DFT results

| Formula | Symmetry | System | observed | Theory | Remark | Result |
|---|---|---|---|---|---|---|
| PbNpBr6 | C2/m | - | - | r2SCAN+rVV10 | - | E_above_hull 6 meV per atom; crystal binding energy relative to isolated atoms 3.50 eV per atom; crystal density 5.41 g/cm^3; formation energy with SOC -1.330 eV per atom |
| LaInO3 | P63/mmc | +1.2% biaxial strain in the (0001) plane | - | DFT (PBEsol) | - | lowest ω_opt(Γ) (< 0 if imaginary) 70.71 cm^-1 |
| La2Zn2O5 | Pnma | La vacancy defect (VLa), in the growth regime where the defect forms most readily | - | r2SCAN with HSE06 band edges | further charges may be stable | ΔH_f (E_F = E_VBM + E_g/2) -1.17 eV |
| 211 MAX phase chromium aluminium carbide | - | - | longitudinal speed of sound 8000 m/s (approximate, from two later studies), transverse speed of sound 4.77 km/s (211 MAX phase), Debye temperature 644 K (polycrystal, from elastic constants, ultrasonic speeds of sound) | r2SCAN+rVV10 | - | compressional wave velocity v_p 8.15 km s⁻¹; shear sound velocity 5.07 km s⁻¹; Debye temperature θ_D 744 K |